With DFT (r2SCAN), we obtain for Ba4GaMg3 (P4/mmm) an unscreened plasma energy of the conduction electrons of 3.27 eV, a lowest principal unscreened plasma frequency of 2.63 eV, a lowest plasmon energy ħω_pl of 8.61 eV, a −Re(ε)/Im(ε) at a wavelength of 633 nm of 0.24, an αs (opaque sample) of 40 % and a VLT (10 nm film) of 37 %. With DFT (r2SCAN), we obtain for N5NbTi4 (C2/m) a net magnetization of 0.00 μ_B/atom. Experimentally, CsCdCl3 (P63/mmc) has a formation enthalpy of -873 kJ/mol (6-layer polytype, powder, 298.1 K, solution calorimetry). With r2SCAN+rVV10, we obtain for hexagonal CsCdCl3 (P63/mmc) a ΔEf of -1.86 eV/atom. With DFT (r2SCAN), we obtain for Tm2Zn17 (R-3m) a density of states at the Fermi energy of 0.21 per eV per atom. With DFT (r2SCAN), we obtain for AsPRu (Pmn21) a position of the strongest infrared absorption band of 276 cm-1, an infrared intensity IIR of the strongest IR-active phonon of 699 km/mol, a total infrared intensity of 2289 km/mol and a maximum polar LO phonon wavenumber of 464 cm-1. Calculations on scandium trialuminide (ScAl3) (R-3m) with DFT (r2SCAN) yield a plasma energy ħω_p along a of 4.3 eV and a c-axis plasma frequency of 3.8 eV. With DFT (r2SCAN), we obtain for F4Li2Mg (P4122) a bulk modulus K of 66 GPa. Calculations on BaCdEu4 (P4/mmm) (on the lattice of BaEu4Y) with DFT-PBEsol (remark: without LO-TO splitting) yield a highest-frequency Γ mode without LO–TO splitting of 97 cm-1. With HSE06+D3(BJ), we obtain for C5H11NO2 (P21/c) (at 2 GPa) a calculated min. direct gap of 7.545 eV. With DFT (r2SCAN), we obtain for the (013) face of CsF6LaPb (Imm2) a specific surface energy of 0.25 J/m^2. Calculations on a randomly substituted solid solution of B0.933In0.067P (P63mc) with DFT (r2SCAN) yield an alloy mixing energy E_mix of 119.1 meV per atom, an interaction parameter of mixing Ω_mix of 3.830 eV per shared site, a ρ of 3.26 g/cm³ and a relative excess volume V^E/V_Vegard of 0.2 %. Calculations on F-43m AlSb(110) on R3m GeTe(11-20) with r2SCAN+rVV10 with HSE06 band edges yield a barrier height for electrons going from GeTe to AlSb of 0.55 eV. With r2SCAN shifted to the HSE06 gap with spin–orbit coupling, we obtain for Tl3PbBr5 (P41) a long-wavelength refractive index of 2.37, an optical permittivity ε_opt of 5.63, a n(589 nm) of 2.55, a long-wavelength birefringence of 0.020, a birefringence value (Δn) at λ = 589 nm of 0.030 and an Abbe no. of 9.2. With hybrid DFT (HSE06), we obtain for PbPt5Si (P4/mmm) a calculated band-gap energy (incl. SOC) of 0.00 eV. With r2SCAN+rVV10, we obtain for KNH2 (P21/m) an E_exf of 20.6 meV/Å², an E_exfoliation of 43 meV per atom, an IE (monolayer) of 4.09 eV, a single-layer electron affinity of 1.27 eV and an overall nucleus-to-nucleus thickness of the 2D sheet of 4.57 Å. With DFT (r2SCAN), we obtain for Ba3V2O8 (R-3m) a root-mean-square displacement of Ba along one axis at 298 K of 0.105 Å, a root-mean-square displacement of V along one axis at 298 K of 0.079 Å and a root-mean-square displacement of O along one axis at 298 K of 0.126 Å. Calculations on Se6Ti2Zr (R-3) with DFT-PBEsol (remark: doubtful: it includes the strain energy of another functional's geometry) yield a ΔEf of -1.16 eV/atom. With r2SCAN shifted to the HSE06 gap, we obtain for BaZnCm2S5 (I4/mcm) a refractive index perpendicular to the c axis at 589 nm of 2.78 and a refractive index at 589 nm for light polarized along c of 2.71. With HSE06 with spin–orbit coupling, we obtain for holes in CaHfGe2O7 (C2) a thermoelectric power at 600 K and a carrier density of 1e+18 cm⁻³ of 767 μV K⁻¹, a thermoelectric power at 600 K and a carrier density of 1e+19 cm⁻³ of 569 μV K⁻¹, a thermoelectric power at 600 K and a carrier density of 1e+20 cm⁻³ of 372 μV K⁻¹ and a thermoelectric power at 600 K and a carrier density of 1e+21 cm⁻³ of 183 μV K⁻¹. Calculations on Ca2KRbSb2 (P4mm) (at 300 K) with r2SCAN+rVV10 yield an a-axis phonon thermal conductivity κph of 1.5 W m⁻¹ K⁻¹, a phonon thermal conductivity along b of 1.5 W m⁻¹ K⁻¹ and a κL along c of 0.76 W m⁻¹ K⁻¹. With DFT (LDA), we obtain for Cd(Bi) (site 2 of 3) in nevskite (bismuth monoselenide) (1 in 18) (remark: doubtful) a total magnetic moment per cell of 0.305 μB and a highest spin moment of any atom of 0.039 μB. Experiment gives unstrained LaGaO3 (Pnma) a volume of 11.74 Å³/atom (diffraction). With CHGNet 0.3.0+D3(BJ) (machine-learned potential), we obtain for orthorhombic LaGaO3 (Pnma) (+0.75% biaxial strain in the (001) plane) a cell volume per atom of 12.1 Å3/atom. With r2SCAN and r2SCAN+rVV10, we obtain for AsS2 (P-1) a maximum polar LO phonon wavenumber of 398 cm-1. With DFT (r2SCAN), we obtain for Cu8Mg3Sn (R3m) a maximum ρλ over the transport axes of 13.5 ×10⁻¹⁶ Ω m².